At the DFT (r2SCAN) level, MgNa₃SbO₅ [C2/m, monoclinic] shows a volume per atom of 11 A^3/atom.
At the r2SCAN+U level, V₂SbO₆ [P4₂/mnm, tetragonal] shows a volume per atom of 11 A^3/atom.
At the hybrid DFT (HSE06) level, InKS₂ [R3̄m, rhombohedral] shows a volume per atom of 24 A^3/atom. In the lab, InKS2 (C2/c) shows a volume of 27.91 Å³/atom (diffraction).
At the r2SCAN+U level, Co₉Cu₂O₁₁ [I4̄m2, tetragonal] shows a volume per atom of 12 A^3/atom.
At the DFT (PBEsol) level, hcp Hf [P63/mmc] shows a volume per atom of 22 A^3/atom. In experiments on it, the volume is 22.35 Å³/atom (diffraction).
At the r2SCAN+U level, La4Ni3O12 [R-3] shows a volume per atom of 11 A^3/atom.
According to DFT (r2SCAN), Ga₂BaAsH₂ [Cm, monoclinic] has a volume per atom of 21 A^3/atom.
At the DFT (PBEsol) level, antifluorite Na₂S shows a volume per atom of 23 A^3/atom. Experiment gives it a volume of 23.39 Å³/atom (diffraction).
According to r2SCAN+rVV10, CdCaPCl [P3̄m1, trigonal] has a volume per atom of 24 A^3/atom.
According to r2SCAN+rVV10, ScThSb [I4/mmm, tetragonal] has a volume per atom of 27 A^3/atom.
At the DFT (PBE) level, Au₃Y [P6₃/mmc, hexagonal] shows a volume per atom of 20 A^3/atom.
At the DFT (r2SCAN) level, Al₂CaC₂ [P3̄m1, trigonal] shows a volume per atom of 13 A^3/atom.
According to DFT (r2SCAN), OsNbB₃ [Cmcm, orthorhombic] has a volume per atom of 10 A^3/atom.
According to DFT (PBEsol), AuScGe [F4̄3m, cubic] has a volume per atom of 20 A^3/atom. In the lab, AuScGe (P63mc) shows a volume of 18.34 Å³/atom (diffraction).
According to DFT (PBEsol), CSi₂ [P3m1, trigonal] has a volume per atom of 12 A^3/atom.
According to DFT (PBEsol), Sn₂Cu₃Ag₃ [P6̄m2, hexagonal] has a volume per atom of 16 A^3/atom.
At the DFT (PBEsol) level, delafossite InCuO₂ shows a volume per atom of 14 A^3/atom. When InCuO2 (R-3m) is measured, the volume is 13.60 Å³/atom (diffraction).
At the DFT (PBEsol) level, NbTaSi [P3m1, trigonal] shows a volume per atom of 17 A^3/atom.
According to r2SCAN+rVV10, Re₃Ba₅O₁₅Br [P6₃cm, hexagonal] has a volume per atom of 17 A^3/atom. Measurements on it find a volume of 16.90 Å³/atom (diffraction).
At the DFT (r2SCAN) level, NbTiHfN₃ [I4mm, tetragonal] shows a volume per atom of 11 A^3/atom.
At the DFT (r2SCAN) level, BeLiPO₄ [Pna2₁, orthorhombic] shows a volume per atom of 10 A^3/atom.
According to r2SCAN+rVV10, Mg(OH)2 [P31m] has a volume per atom of 8 A^3/atom. In experiments on Mg(OH)2 (P-3m1), the volume is 8.20 Å³/atom (diffraction).
According to DFT (r2SCAN), Th₄BC₂ [I4/mmm, tetragonal] has a volume per atom of 21 A^3/atom.
According to PET-OMAD-S (machine-learned potential), BeTe [F4̄3m, cubic] (+2.25% biaxial strain parallel to (001)) has a volume per atom of 23 A^3/atom.